Task: estimate the rev-vdW-DF2 result for trigonal ordered HfS₁.₅Te₀.₅ [P3m1, no. 156].
Answer: calculated band-gap energy 0.00 eV

Experimentally, WO3 (hexagonal, P6/mmm) has an optical gap of 3.17 eV (nanostructure, hydrothermal nanosheet film grown with 20% ethanol, UV-Vis Tauc plot).
Task: estimate the DFT (PBEsol) result for hexagonal tungsten(VI) oxide [P6/mmm, no. 191] (sheared by +3.38% between the [11̄00] and [0001] axes).
Answer: calculated band-gap energy 0.56 eV

Task: estimate the DFT (LDA) result for rhombohedral SnSb₂Te₄ [R3̄m, no. 166] (P = 4.5 GPa).
Answer: calculated band-gap energy 0.00 eV

Q: What does N12-SX give for tetragonal HfSi₃C₄ [P4̄m2, no. 115] (in the unit cell of TiSi₃C₄)?
A: The calculated band-gap energy is 1.15 eV.

Q: What does r²SCAN+rVV10 give for rhombohedral CdHg₃S₃Se [R3m, no. 160]?
A: The calculated band-gap energy is 0.00 eV.

Task: estimate the HSE12 result for tetragonal Ag₂BC₂ [I4/mmm, no. 139] (in the unit cell of Mg₂BC₂).
Answer: calculated band-gap energy 0.00 eV

Q: What does HSE03 give for a (110) slab of monoclinic Ta₂S₃ [P2₁/m, no. 11] (11.4 Å thick layer) (remark: doubtful: the gap is so narrow that the bands may be crossed or inverted)?
A: The calculated band-gap energy is 0.09 eV.

Task: estimate the hybrid DFT (HSE06) result for cubic FrPaO₃ [Pm3̄m, no. 221].
Answer: calculated band-gap energy 4.50 eV

Task: estimate the DFT (r2SCAN) result for monoclinic La₂Ir₂Al [C2/c, no. 15].
Answer: calculated band-gap energy 0.00 eV

Task: estimate the hybrid DFT (HSE06) result for Hf2Pd2GaBi [I-42d].
Answer: calculated band-gap energy 0.49 eV

Q: What does rVV10 give for rhombohedral ordered Sb₂Se₀.₅Te₂.₅ [R3̄m, no. 166]?
A: The calculated band-gap energy is 0.00 eV.

Task: estimate the hybrid DFT (HSE06) result for LiLa2AsO6 [C2/m].
Answer: calculated band-gap energy 5.37 eV

Q: What does hybrid DFT (HSE06) give for K2Cr2O7 [C2/c]?
A: The calculated band-gap energy is 4.23 eV.

Task: estimate the r²SCAN+rVV10 result for monoclinic K₃NaAg₂As₂ [Pm, no. 6].
Answer: calculated band-gap energy 1.25 eV

Q: What does r²SCAN+U give for tetragonal Bi₂NiO₆ [P4₂/mnm, no. 136]?
A: The calculated band-gap energy is 0.11 eV.

In experiments on SiB6 (Pnnm), the band gap is 0.5 eV (approximate).
Task: estimate the revTPSS result for cubic silicon hexaboride.
Answer: calculated band-gap energy 0.00 eV

Q: What does hybrid DFT (HSE06) give for monoclinic La₅AlSi₂O₁₃ [Pm, no. 6]?
A: The calculated band-gap energy is 6.11 eV.

Task: estimate the r²SCAN+rVV10 result for orthorhombic TiSeF₈ [P2₁2₁2₁, no. 19].
Answer: calculated band-gap energy 4.65 eV

Q: What does DFT (PBEsol) give for rhombohedral Nb₅C₄N [R3̄m, no. 166] (P = 2.5 GPa)?
A: The calculated band-gap energy is 0.00 eV.

Task: estimate the hybrid DFT (HSE06) result for orthorhombic Rb₂VCl₅ [Fmm2, no. 42].
Answer: calculated band-gap energy 3.02 eV

As measured, MgSb2O6 (P42/mnm) has an optical gap of 4.3 eV (powder, optical).
Task: estimate the vdW-DF3-opt1 result for trigonal magnesium antimonate [P3̄1m, no. 162].
Answer: calculated band-gap energy 1.99 eV

Q: What does DFT (LDA) give for monoclinic MgZn₃S₃Se [Cm, no. 8]?
A: The calculated band-gap energy is 1.79 eV.

Experimentally, unstrained YTaO4 (C2/c) has an optical gap of 5.0 eV (single crystal, absorption edge from Tauc plots of polarized transmittance).
Task: estimate the hybrid DFT (HSE06) result for M-YTaO4 [C2/c] (+2% uniaxial strain along [100]).
Answer: calculated band-gap energy 5.81 eV

Task: estimate the hybrid DFT (HSE06) result for SbI2F6 [P-1].
Answer: calculated band-gap energy 1.17 eV

Task: estimate the hybrid DFT (HSE06) result for monoclinic BiVO₃ [P2₁/c, no. 14].
Answer: calculated band-gap energy 2.49 eV

Task: estimate the DFT (r2SCAN) result for trigonal PbGe₈Si₃ [P3m1, no. 156] (P = 1 GPa).
Answer: calculated band-gap energy 0.00 eV

Task: estimate the hybrid DFT (HSE06) result for monoclinic Sr₅Si₂N₆ [C2/c, no. 15].
Answer: calculated band-gap energy 2.48 eV

Q: What does DFT (PBEsol) give for hexagonal Sc₂GeTe [P6₃/mmc, no. 194] (+3.6% uniaxial deformation along [112̄0])?
A: The calculated band-gap energy is 0.00 eV.

Task: estimate the r²SCANh result for monoclinic Ga₂₄HfGe₅O₄₈ [P2/m, no. 10].
Answer: calculated band-gap energy 4.12 eV

Task: estimate the DFT (r2SCAN) result for cubic ZrCoIrIn [F4̄3m, no. 216].
Answer: calculated band-gap energy 0.00 eV

Task: estimate the hybrid DFT (HSE06) result for triclinic Sr₆Nb₂O₁₁ [P1, no. 1].
Answer: calculated band-gap energy 4.06 eV

Q: What does r²SCAN+rVV10 give for tetragonal La₅As₄S [I4/mmm, no. 139]?
A: The calculated band-gap energy is 0.00 eV.